1. NaLiTe [Pnma], (010) surface, 4.6 Å film: rSCAN surface electron affinity χ 2.1 eV
2. CaCu2S2 [I41/amd, #141]: r2SCAN meta-GGA Eg (r2SCAN, no SOC) 1.84 eV
3. HgSnS [Cmcm, #63], electron carriers: r²SCAN with spin–orbit coupling (remark: The undoped crystal's own electrons and holes change the coefficient by 10 μV/K or more up to 10²⁰ per cm³ at 300 K, up to 10²¹ at 600 K and up to 10²¹ at 900 K, and the second set's often at heavier doping and lower temperature too. Those values hang on the overlap, and on giving electrons and holes the same relaxation time. r2SCAN can close a real gap. HSE06 gives these bands no gap) Seebeck coefficient S at T = 600 K and doping concentration 1e+18 cm⁻³ -16 uV/K, Seebeck coefficient S at T = 600 K and doping concentration 1e+19 cm⁻³ -16 uV/K, Seebeck coefficient S at T = 600 K and doping concentration 1e+20 cm⁻³ -24 uV/K, Seebeck coefficient S at T = 600 K and doping concentration 1e+21 cm⁻³ -24 uV/K
4. Ca5P8 [C2/m, #12], (001) plane strained biaxially by +1%: DFT-LDA conduction-band effective mass 0.50 m_e
5. MgHg3S4 [P-43m, #215]: HSE06 with spin–orbit coupling undoped conductivity σ divided by scattering time τ at 900 K 0.0020 ×10¹⁸ per Ω m s
6. ZnZrO3 [R-3c, #167]: r2SCAN meta-GGA EFG Vzz (Zn) 15.9 ×10²¹ V/m², electric field gradient asymmetry η at the zinc nucleus 0.00, Zn quadrupolar coupling constant CQ (absolute value) 46.9 MHz, max. NQR freq. (Zn) 14.1 MHz, EFG Vzz (Zr) -0.80 ×10²¹ V/m², electric field gradient asymmetry η at the zirconium nucleus 0.00
7. monoclinic HfO2 [P21/c, #14], F–N defect pair (F_O–N_O): r2SCAN meta-GGA E_bind ((F_O–N_O) (q = +5) formed from F_O (q = +1) + N_O (q = +4), isolated defects minus complex) -0.71 eV, E_bind ((F_O–N_O) (q = +3) formed from F_O (q = +1) + N_O (q = +2), isolated defects minus complex) -0.31 eV, E_bind ((F_O–N_O) (q = 0) formed from F_O (q = +1) + N_O (q = -1), isolated defects minus complex) 0.36 eV
8. C6H8O4Zn [P-1, #2]: r²SCAN+rVV10 occupation n_3d per Zn atom 9.9, normalized first moment of the occupied Zn 3d projected density of states about the VBM -3.88 eV, occupation n_1s per H atom 0.7, normalized first moment of the occupied H 1s projected density of states about the VBM -4.30 eV, occupation n_2p per C atom 2.7, normalized first moment of the occupied C 2p projected density of states about the VBM -4.15 eV
9. Mg2STe [P3m1], +2.25% biaxial strain in the (0001) plane: HSE06 hybrid DFT (remark: without LO-TO splitting) highest-frequency Γ mode without LO–TO splitting 342 cm⁻¹
10. Cs2AgBaBr5 [Cmc21, #36]: r²SCAN+rVV10 shifted to the HSE06 gap index of refraction for a-polarized light (589 nm) 1.81, index of refraction along b at a wavelength of 589 nm 1.79, refractive index n in the crystallographic c direction at λ = 589 nm 1.78
11. SrY3Ir8 [R3m, #160], 193Ir Mössbauer resonance: r2SCAN meta-GGA average Mössbauer isomer shift (IS) referenced to iridium metal 1.09 mm/s
12. NaSeO2Cl [P21/m, #11]: HSE06 hybrid DFT calculated Eg 3.5 eV
13. Rb3CeY2O6 [C2/m, #12]: r²SCAN+U onset of opposite-spin states below the top of the valence band 3.02 eV, CBM offset between the two spin channels 0.06 eV
14. Mg2PdIn [P63/mmc, #194]: r2SCAN meta-GGA Pd quadrupolar coupling constant CQ (absolute value) 20.7 MHz, max. NQR freq. (Pd) 6.20 MHz, EFG Vzz (In) 23.6 ×10²¹ V/m², electric field gradient asymmetry η at the indium nucleus 0.00, In quadrupolar coupling constant CQ (absolute value) 440 MHz, max. NQR freq. (In) 73.4 MHz
15. TiSnO4 [Cmmm]: HSE06 hybrid DFT calculated Eg 3.4 eV
16. La3Ag3In [C2/m, #12]: r2SCAN meta-GGA EFG Vzz (In) 8.33 ×10²¹ V/m², electric field gradient asymmetry η at the indium nucleus 0.13, In quadrupolar coupling constant CQ (absolute value) 155 MHz, max. NQR freq. (In) 25.9 MHz
17. Ta5As4 [I4/m, #87]: PBEsol with spin–orbit coupling Drude plasma frequency 2.5 eV, root mean square electron velocity on the Fermi surface 0.35 ×10⁶ m/s, electron–phonon coupling-weighted log-average phonon energy ħω_log 17 meV, α²F(ω)/ω-weighted RMS phonon energy 20 meV, λ⟨ω²⟩ 120 meV², phonon energy at which the cumulative electron-phonon coupling λ(ω) reaches half its total 17 meV
18. Co4GaGe3 [R3, #146]: r2SCAN meta-GGA enthalpy of formation -0.1 eV per atom
19. ScAl7N8 [Cm, #8], substitutional O on the N site (O_N), Wyckoff position 2a (0.76, 0, 0.65): r²SCAN with HSE06 band edges (remark: further charges may be stable) no. of unpaired e⁻ (charge +1) 0.00, no. of unpaired e⁻ (charge 0) 1
20. Bi2OS2 [P4/nmm], Ho on Bi's site, site 2c at 0.25 0.25 0.09, in the growth that favours it most: r²SCAN+rVV10 with HSE06 band edges defect formation energy with EF halfway between the VBM and CBM 0.47 eV
21. CsKMnBr4 [P21/m, #11]: r²SCAN+U+rVV10 energy above hull (E_hull) 43 meV atom⁻¹, volumetric mass density 3.66 g/cc
22. HfMnCo4 [F-43m, #216]: r2SCAN meta-GGA V/N 13 Å3/atom
23. (-111) CaRuO4 surface [P-1, #2]: r2SCAN meta-GGA adsorption energy of intact H2 (r²SCAN) -0.14 eV
24. Y2MgTe4 [C2/m, #12], temp. 600 K: r²SCAN+rVV10 phonon thermal conductivity 1.2 W m⁻¹ K⁻¹, κL (isotopically pure) 1.2 W m⁻¹ K⁻¹, lattice thermal conductivity at a grain size of 100 nm 0.97 W m⁻¹ K⁻¹, phononic thermal diffusivity 0.93 mm²/s, isochoric volumetric heat capacity 1.28 MJ/(m³ K), anharmonic linewidth/frequency (heat-capacity-weighted, %) 5.3
25. Au2MnIn [Fm-3m, #225], 197Au Mössbauer resonance: r2SCAN meta-GGA Au quadrupole splitting 0.00 mm/s
26. Y4SbSe3 [Cmmm, #65]: r²SCAN+rVV10 CIELAB lightness L* 52, a* value 10, CIELAB b* -3, chroma C* 10
27. Ni5Zn2Sb [I4/mmm, #139]: r2SCAN meta-GGA bare plasma frequency ωpl 4.57 eV, r.m.s. Fermi speed 4.31 ×10⁵ m/s, bulk resistivity × electron mean free path 10.8 ×10⁻¹⁶ Ω m², lowest Drude plasma frequency 4.30 eV, maximum plasma energy ħω_p 5.07 eV, resistivity–mean free path product along the best axis 9.17 ×10⁻¹⁶ Ω m²
28. CsSiS3 [P-1, #2], under uniaxial strain of +0.75% in the [100] direction: r2SCAN meta-GGA lowest Γ-point phonon frequency excluding acoustic modes (imaginary reported as negative) 52.11 cm⁻¹, average ε∞ 4.243, long-wavelength index of refraction (isotropic average) 2.060
29. Ba2PdAu [Fm-3m, #225]: r2SCAN meta-GGA occupation n_5p per Ba atom 6.0, occupied Ba 5p band centre relative to EF -14.22 eV, occupation n_4d per Pd atom 9.7, occupied Pd 4d band centre relative to EF -2.54 eV, occupation n_5d per Au atom 9.8, occupied Au 5d band centre relative to EF -4.74 eV
30. C40 VSi2 [P6222, #180]: HISS V/N 12 Å3/atom; vs measured: volume 12.82 Å³/atom (diffraction)
31. Na4CaFe3(PO4)4 [P2/m, #10]: r²SCAN+U, with HSE06's ε∞ εs 11
32. YMgCo [P-62m, #189]: r2SCAN meta-GGA dNN(Mg–Co) 2.65 Å, dNN(Y–Co) 2.97 Å